Simulation summary

r2SCAN predicts that BeS (No. 160) has a shear modulus of 70.0 GPa, a modulus of elasticity in tension of 169 GPa, a Poisson's ratio (μ) of 0.21, a ρ of 2.36 g/cm³, a bulk modulus B of 97.5 GPa and a universal elastic anisotropy (A$_U$) of 0.27. Measurements on BeS (F-43m) find a bulk modulus of 105 GPa. Measurements on BeS (cubic, F-43m) find a density of 2.36 g/cm³ (298 K).

r2SCAN+rVV10 predicts that Im$\bar{3}$m V(110)/P3$_1$21 GeO$_2$(10$\bar{1}$1) (remark: this method failed a lab check: work of separation) has a work of separation of 2.81 J/m^2.

r2SCAN+U gives NiWO$_4$ (No. 14) an elastic tensor component C$_{46}$ of -54.8 GPa.

r2SCAN gives ZnCdTe$_2$ (No. 115) ((2+2) SL) a mean κ$_{lat}$ (T = 300 K) of 4.953 W/mK, a κ$_{lat}$ ⊥ c at room temperature of 5.498 W/mK, a c-axis phonon thermal conductivity κ$_{ph}$ at room temperature of 3.862 W/mK and a directionally averaged lattice thermal conductivity at room temperature without isotope scattering of 5.058 W/mK. Experiment gives Cd0.5Zn0.5Te (alloy, F-43m) a thermal conductivity of 2.473 W/(m K) (295 K, photopyroelectric diffusivity and effusivity).

r2SCAN+rVV10 with HSE06 band edges predicts that Te vacancy in TaTe4I (P-1) (site 2i at 0.12 0.33 0.67, in equilibrium with the phases into which the crystal would decompose) (remark: further charges may be stable) has a formation energy at the VBM for charge state +2 of 0.14 eV, a formation energy at the VBM for charge state 0 of 0.74 eV and a formation energy at the VBM for charge state -2 of 1.95 eV.

r2SCAN gives CaIn$_2$P$_2$ (No. 194) an indium 5s occupation number per atom of 1.1, a normalized first moment of the occupied In 5s projected density of states about the VBM of -6.32 eV, an indium 5p occupation number per atom of 1.8, a phosphorus 3p occupation number per atom of 4.2 and a normalized first moment of the occupied P 3p projected density of states about the VBM of -3.07 eV.

vdW-DF-cx predicts that Cu2CoSnS4 (I-42m) has a formation energy of -0.3 eV per atom.

MACE-MPA-0 (machine-learned potential) predicts that CuPdZnGa (No. 216) has a formation energy of -0.3 eV per atom.

r2SCAN+rVV10 gives SnSi$_2$Te$_6$ (No. 15) a tellurium 5p occupation number per atom of 4.2 and a normalized first moment of the occupied Te 5p projected density of states about the VBM of -2.89 eV.

r2SCAN+rVV10 shifted to the HSE06 gap gives Cs$_2$RbGaBr$_4$ (No. 74) a long-wavelength limit of the optical refractive index n$_∞$ of 1.77, an electronic part of the relative permittivity (ε$_{el}$) of 3.12, a real part of the complex refractive index at 589 nm of 1.81, a Δn(λ → ∞) of 0.016, an optical birefringence at 589 nm of 0.018 and an Abbe number V$_d$ of 22.

r2SCAN gives ZnGeO$_3$ (No. 15) (at a temperature of 600 K) an intragranular κ$_{lat}$ along the a axis (grain size 100 nm) of 1.8 W/mK, a phonon thermal conductivity in the b direction inside one 100 nm grain of 1.5 W/mK and a lattice contribution to the thermal conductivity along c within one grain of size 100 nm of 2.4 W/mK.

r2SCAN gives Sc$_2$NbAlB$_8$ (No. 191) a first-neighbor distance r(B–B) of 1.78 angstrom, a NN Al–B separation of 2.39 angstrom, a NN Nb–B separation of 2.46 angstrom and a NN Sc–B separation of 2.48 angstrom.

r2SCAN gives YCo$_2$Ga$_5$ (No. 71) a V$_{zz}$(Y) of 7.29 ×10²¹ V/m², an electric field gradient asymmetry η at the yttrium nucleus of 0.17, a V$_{zz}$(Co) of 1.17 ×10²¹ V/m², an electric field gradient asymmetry η at the cobalt nucleus of 0.11, an absolute value of eQV_zz/h at the cobalt nucleus of 11.8 MHz and a highest Co NQR frequency of 2.53 MHz.

r2SCAN gives YAuIn$_3$ (No. 107) (remark: metallic, and in good metals electrons carry most of the heat) a K/μ of 2.51, a longitudinal wave velocity of 3.55 km s⁻¹, a shear sound velocity of 1.81 km s⁻¹, a Debye sound velocity v$_D$ of 2.03 km s⁻¹, a Debye temperature of 209 K and a minimum lattice contribution to the thermal conductivity of 0.48 W/mK.

r2SCAN predicts that BaCa$_4$Zn$_2$ (No. 65) has a number of electrons outside the atoms per formula unit of 0.31.

r2SCAN gives Ag$_2$MgGeO$_4$ (No. 82) a volume per atom of 14 Å3/atom.